| crystal | space group | case | theory | result | measured |
|---|---|---|---|---|---|
| zinc-blende SiGe | F-43m | at 4.5 GPa | WC | volume 20.7 Å³/atom | - |
| chalcopyrite magnesium silicon arsenide | - | - | HSE06 hybrid DFT | computed least direct gap 1.82 eV; density 3.59 g/cm³; energy above competing phases -13 meV/atom | optical gap 1.83 eV (at an unstated temperature) |